AgInLa2Se5 in Cmc2_1 by HSE06 -> calculated minimum direct energy gap 1.66 eV, calculated band gap with SOC 1.58 eV
GeVMoO6 in Pc by r2SCAN+U and HSE06 (remark: signs depend on the cell's orientation) -> piezoelectric matrix element e31 (stress-charge form) 0.31 C/m2, piezoelectric matrix element e32 (stress-charge form) 0.34 C/m2, piezoelectric matrix element e33 (stress-charge form) -0.14 C/m2, piezoelectric matrix element e35 (stress-charge form) -0.12 C/m2
vanadium dioxyfluoride in P1 by r2SCAN -> r2SCAN gap without SOC 2.04 eV
C3Cr4N in P-6m2, (21-31)-oriented surface, spin-restricted by r2SCAN -> surface energy σ 3.54 J/m2
PbSn4S5 in R-3m by r2SCAN+SOC -> average volume per atom 24.9 Å^3/atom
B2 ruthenium aluminide, Re_Al defect, 1 of 16 replaced by MS-B86bl -> average DOS within approximately ±0.4 eV of the Fermi level 0.666 states/eV per atom
AlGaZn4 in F-43m by r2SCAN -> principal component of the electric field gradient at the zinc site -2.92 ×10²¹ V/m², asymmetry parameter of the electric field gradient at Zn 0.00, magnitude of CQ(Zn) 8.62 MHz, maximum zinc nuclear quadrupole resonance (NQR) frequency 2.58 MHz, principal component of the electric field gradient at the gallium site 0.00 ×10²¹ V/m², principal component of the electric field gradient at the aluminum site 0.00 ×10²¹ V/m²
AuY in P6_3/mmc by PBEsol -> average volume per atom 25.1 Å^3/atom [experiment: AuY (Pm-3m): volume 22.54 Å³/atom (diffraction)]